DFT results

Crystal	Space group	System	Theory	Remark	Volume per atom [Å^3/atom]	experimental value
ordered CdS0.8Se0.2	R3m, #160	-	mBEEF	-	26.5	-
LaMn2AlGaSi	P4mm	-	MS-PBEl	doubtful: it relaxed to a cell whose proportions differ from the given one's by over 8%	19.3	-
Cs3TlPu2Cl9	C2/m, #12	-	r2SCAN+rVV10	-	36.0	-
AgCrF4	Pmna, #53	-	r2SCAN+U	-	13.2	-
Ca9Bi3N2	P-3m1, #164	-	r2SCAN+rVV10	-	25.6	-
scandium monogermanide (ScGe)	Immm, #71	-	r2SCAN	-	19.3	-
La4GaGe2	I-42d, #122	-	r2SCAN	-	29.6	-
nickel selenide (NiSe)	Fm-3m, #225	-	SCAN+rVV10	-	14.9	NiSe (P63/mmc): volume 15.55 Å³/atom (diffraction)
V2InC	R-3m, #166	-	r2SCAN	-	13.4	-
PdAu2F8	P21/c, #14	-	r2SCAN	-	14.4	volume 14.45 Å³/atom (diffraction)
Ca2Mg3Ir2Ga	Cm, #8	-	r2SCAN	-	21.3	-
Cu2Sc2STe3	C2, #5	+1.5% equibiaxial strain in (100)	PET-OMat-S+D3(BJ) (machine-learned potential)	-	22.6	-
CsKFeGeTe4	I222, #23	-	PBE0-1/3	-	35.8	-
In4Ga2N3As3	P3m1	+1.5% biaxial strain in the (0001) plane	PET-OMat-S (machine-learned potential)	-	21.0	-
MgCdZn2O4	I-42m, #121	-	r2SCAN	-	12.8	-
CoAu2Ga2	P3m1, #156	-	PET-OMat-S (machine-learned potential)	-	17.1	-
CeGaSe2	P21/m	-	r2SCAN	-	24.5	-
SrZnF5	C2/c, #15	-	r2SCAN	-	15.8	-
Ag12CuIn3	P4/mmm, #123	-	PBEsol	-	17.1	-
C12H12CrO6	R3, #146	at a pressure of 1.5 GPa	r2SCAN+rVV10	-	8.8	C12H12CrO6 (R3) at ambient pressure: volume 10.30 Å³/atom (293 K, diffraction)
LiAgH2F8	P-1, #2	-	r2SCAN+rVV10	-	10.9	-
Pt5AuP	P4/mmm	-	MS1	-	15.1	-
MnRu	Imma	-	PBEsol	-	12.6	-
Mn2Rh3P	P-3m1, #164	-	PBEsol	-	13.1	-
Zr2AuZn2	P4/mbm, #127	-	r2SCAN	-	18.0	-
Ag6In	C2/m	-	r2SCAN	-	17.9	-
Y2Zn2Al	P4/mbm, #127	-	r2SCAN	-	21.6	-
Ba3Si4Se	Pnma	-	r2SCAN	-	31.6	-
MoPtNi2	I-4m2, #119	-	r2SCAN+rVV10	-	12.7	-
LaCuGaGe2	I-4m2	-	r2SCAN	-	19.5	-
CaAu2Ga5	C2/m	-	r2SCAN	-	19.2	-
rhombohedral graphite (carbon)	R-3m, #166	-1% uniaxial strain parallel to [11-20]	r2SCAN+rVV10	-	8.6	unstrained C (R-3m): volume 8.74 Å³/atom (diffraction)